Simulation summary

crystal & space group & case & lab value & functional & result \\
\hline
potassium nickel chloride KNiCl$_{3}$ & #194 & - & - & r²SCAN+U & hole effective mass m$_{h}$* in the (001) plane 2.9 m0; hole eff. mass (c direction) 7.1 m0 \\
BaCdOS & #186 & - & - & DFT (r2SCAN) & electron effective mass m$_{n}$* (density of states) 0.29 m0; effective DOS N$_{c}$ (T = 300 K) 4e+18 cm^-3; CB1–CB2 separation 0.44 eV; hole effective mass 3.5 m0; valence-band density-of-states effective mass 7.0 m0; effective density of states for holes at T = 300 K 4.6e+20 cm^-3 \\
PdSBrCl & #2 & - & - & r²SCAN+rVV10 & magnitude of e²qQ/h at the Br site 619 MHz; highest NQR transition frequency for Br 310 MHz; principal EFG component V$_{zz}$ at the Cl site -11.4 ×10²¹ V/m²; η of the EFG at Cl 0.43; magnitude of e²qQ/h at the Cl site 22.6 MHz; highest NQR transition frequency for Cl 11.6 MHz \\
rubidium ruthenium iodide Rb$_{2}$RuI$_{6}$ & #225 & (111)-oriented surface, 6.4 Å film & - & HISS & computed E$_{g}$ 1.80 eV \\
intermetallic Mn$_{2}$CuZn$_{6}$ & #191 & - & - & DFT (r2SCAN) & largest sphere-integrated spin magnetic moment 3.80 Bohr magnetons \\
SnS$_{1.481}$Te$_{0.519}$ & #164 & random mixed crystal & - & r²SCAN+rVV10 & mean nearest-neighbour Sn–S distance 2.60 Å; mean nearest-neighbour Sn–Te distance 2.89 Å \\
intermetallic Ta$_{4}$W$_{3}$ & #8 & - & - & DFT (r2SCAN) & Ta 5d partial density of states at the Fermi level per eV per Ta atom 0.71; W 5d partial density of states at the Fermi level per eV per W atom 0.52 \\
sodium bismuth oxide Na$_{3}$BiO$_{4}$ & #13 & - & band gap = 2.61 eV (monoclinic, powder) & DFT (r2SCAN) & computed E$_{g}$ 1.66 eV \\